Calculated properties

PBEsol gives trigonal CMoW in P3m1 a ΔE_f of -0.09 eV/atom.

vdW-DF-cx predicts that hexagonal Cu2InSb in P-6m2 has a ΔE_f of 0.07 eV/atom.

r²SCAN predicts that tetragonal KN2Ta in I-42d has a ΔE_f of -1.11 eV/atom.

r2SCAN+rVV10 predicts that monoclinic BF6H2Na in C2 has a ΔE_f of -2.55 eV/atom.

PBEsol predicts that tetragonal silicon dioxide in I41/amd has a ΔE_f of -2.74 eV/atom. When SiO2 (phase not stated) is measured, the formation enthalpy is -217.7 kcal/mol (298 K, crystalline).

r2SCAN+rVV10 predicts that tetragonal AgHgI4K in I-4 has a ΔE_f of -0.62 eV/atom.

HSE06 predicts that tetragonal cadmium silicon diarsenide in P-42c has a ΔE_f of -0.13 eV/atom. When CdSiAs2 (I-42d) is measured, the formation enthalpy is -74.5 kJ/mol.

r²SCAN gives orthorhombic BaErFO2 in Pnma a ΔE_f of -3.69 eV/atom.

r²SCAN predicts that cubic nickel(II) hexacyanoplatinate(IV) in Fm-3m has a ΔE_f of 0.32 eV/atom.

r²SCAN gives LaNi5Si2P in Cmcm a ΔE_f of -0.75 eV/atom.

HSEsol gives tetragonal AlGaMgS4 in P4122 a ΔE_f of -1.20 eV/atom.

PBEsol predicts that rhombohedral silver bismuth disulfide in R-3m has a ΔE_f of -0.26 eV/atom. Measurements on AgBiS2 (phase not stated) find a formation enthalpy of -118.6 kJ/mol (298 K, EMF).

LDA predicts that RuPd2NiSi4 in Pm has a ΔE_f of -0.64 eV/atom.

r²SCAN gives tetragonal K2Np3O10 in I4/mmm a ΔE_f of -2.78 eV/atom.

PBEsol gives tetragonal GePtZn in P42/mmc a ΔE_f of -0.39 eV/atom.

PET-OMat-S (machine-learned potential) predicts that A15 GaMo3 in Pm-3n has a ΔE_f of -0.14 eV/atom. In the lab, it shows a formation enthalpy of -66.4 kJ/mol (powder, high-temperature direct synthesis calorimetry).

r2SCAN+rVV10 gives orthorhombic Bi2Ni in Pnma a ΔE_f of 0.01 eV/atom.

optB88-vdW predicts that LaRu2Si2 in I4/mmm has a ΔE_f of -0.84 eV/atom.

HSE06 gives Mg6SbPN2 in P4/mmm a ΔE_f of -0.73 eV/atom.

r2SCAN+D3 gives monoclinic EuCl2·2H2O in C2/m a ΔE_f of -1.62 eV/atom.

r²SCAN gives tetragonal ClHRa in P4/nmm a ΔE_f of -1.78 eV/atom.

rev-vdW-DF2 gives monoclinic Cl2I6Si3 in C2 a ΔE_f of -0.36 eV/atom.

r²SCAN gives hexagonal O5TcTl3 in P63mc a ΔE_f of -1.14 eV/atom.

vdW-DF2 gives hexagonal AgGa2Ti in P-6m2 (remark: doubtful: it includes the strain energy of another functional's geometry) a ΔE_f of 0.09 eV/atom.

r2SCAN+rVV10 gives La6PdI10 in P-1 (no spin) a ΔE_f of -1.51 eV/atom.

r2SCAN+rVV10 gives rhombohedral CdRb4Sb2 in R-3m a ΔE_f of -0.52 eV/atom.

r2SCAN+rVV10 predicts that tetragonal Cl4Cs2I2Te in I4/mmm has a ΔE_f of -1.38 eV/atom.

r2SCAN+rVV10 gives 3R-tantalum(IV) sulfide in R3m a ΔE_f of -1.21 eV/atom. In experiments on TaS2 (hexagonal), the formation enthalpy is -354 kJ/mol (298 K).

rSCAN predicts that rhombohedral zinc germanium dinitride in R-3m (remark: doubtful: it includes the strain energy of another functional's geometry) has a ΔE_f of 0.06 eV/atom.

r²SCAN gives tetragonal B2C2Ca in P4/mbm a ΔE_f of -0.41 eV/atom.

PBEsol gives tetragonal Au2Pd in I4/mmm a ΔE_f of -0.08 eV/atom.

HSE06+D3 predicts that trigonal Si4CH3Cl in P3 has a ΔE_f of -0.26 eV/atom.